DFT results

Task: estimate the DFT-HSE06 result for RuRhBaO6 (P312, no. 149).
Answer: theoretical energy band gap 1.02 eV

Task: estimate the DFT-r2SCAN result for CrCoNi14 (Amm2).
Answer: spontaneous magnetization 0.97 T and Fermi-level spin polarization -55 %

Q: What does r²SCAN+rVV10 give for SnSrBaSe4 (Ama2, no. 40)?
A: The theoretical volume deformation potential of the minimum direct band gap is -0.90 eV and the bulk modulus is 27.9 GPa.

Task: estimate the DFT-r2SCAN result for RuTiSr2O6 (Fm-3m, no. 225).
Answer: theoretical energy band gap 0.00 eV

Task: estimate the DFT-r2SCAN result for a substitutionally disordered alloy of Hf0.75Mn0.25B2 (P6/mmm, no. 191).
Answer: mean nearest-neighbor Hf–B bond distance 2.49 Å and mean nearest-neighbor Mn–B bond distance 2.47 Å

Q: What does DFT-r2SCAN give for a (100)-oriented Fe4Ta4Si7 surface (I4/mmm, no. 139) (terminated by 3 Si, with Ta beneath)?
A: The magnetic moment within the atomic spheres of the uppermost Fe atoms is 2.18 Bohr magnetons.

Task: estimate the r²SCAN+rVV10 result for the TaN(10-10) (P-6m2)/PtF4(100) (Fdd2) interface.
Answer: minimum atom–atom distance between film and substrate 2.13 Å and interface dipole potential -3.98 eV

Task: estimate the r²SCAN+rVV10 result for InRbP2Se6 (P-1, no. 2).
Answer: E_form -0.56 eV per atom

Q: What does SG4 give for Au4AgSb (Cmmm)?
A: The E_form is 0.00 eV per atom.

Task: estimate the r²SCAN+rVV10 with HSE06 band edges result for a Mg self-interstitial (Mg(i)) in CaAl2Si2-type Mg2BaAs2 (P-3m1, no. 164) (under the most favorable growth conditions for the defect) (remark: further charges may be stable).
Answer: formation energy with the Fermi level at midgap 0.37 eV

Task: estimate the r²SCAN with HSE06 band edges result for antisite O on the F sublattice (O(F)) in BaAlBO3F2 (P-62c, no. 190).
Answer: emission FWHM at 300 K for electron capture in charge state 0 0.83 eV

Task: estimate the DFT-r2SCAN result for CoIr (Pnma).
Answer: free-carrier plasma frequency 4.46 eV, rms electron group velocity at E_F 2.92 ×10⁵ m/s, ρλ 8.13 ×10⁻¹⁶ Ω m², smallest principal plasma frequency 4.35 eV, highest plasma frequency ω_p in any direction 4.60 eV and ρλ along the most favorable axis 7.41 ×10⁻¹⁶ Ω m²

Task: estimate the DFT-HSE06 result for In2SbSe2 (C2/m, no. 12).
Answer: theoretical energy band gap 1.06 eV

Q: What does DFT-r2SCAN give for Ti2La2O7 (Cmc2_1, no. 36) (remark: signs depend on the cell's orientation)?
A: The electro-optic tensor element r33 is -16.7 pm/V, the electro-optic tensor element r51 is -16.1 pm/V, the electro-optic tensor element r13 is -11.9 pm/V, the electro-optic tensor element r23 is -3.63 pm/V and the electro-optic tensor element r42 is 2.41 pm/V.

As measured, Bi2TeSe2 (R-3m) has a volume of 29.43 Å³/atom (diffraction).
Task: estimate the r²SCAN+D4 result for tetradymite-type Bi2TeSe2.
Answer: cell volume per atom 31.2 A^3/atom

Q: What does DD-RSH-CAM give for Ge on As's site in As2Se3 (C2/m) (site 4i at 0.3 0 0.86)?
A: The trap level E_t − E_v (+1/0) is 0.50 eV, the trap depth E_c − E_t (+1/0) is 0.41 eV, the trap level E_t − E_v (0/-1) is 0.51 eV and the trap depth E_c − E_t (0/-1) is 0.40 eV.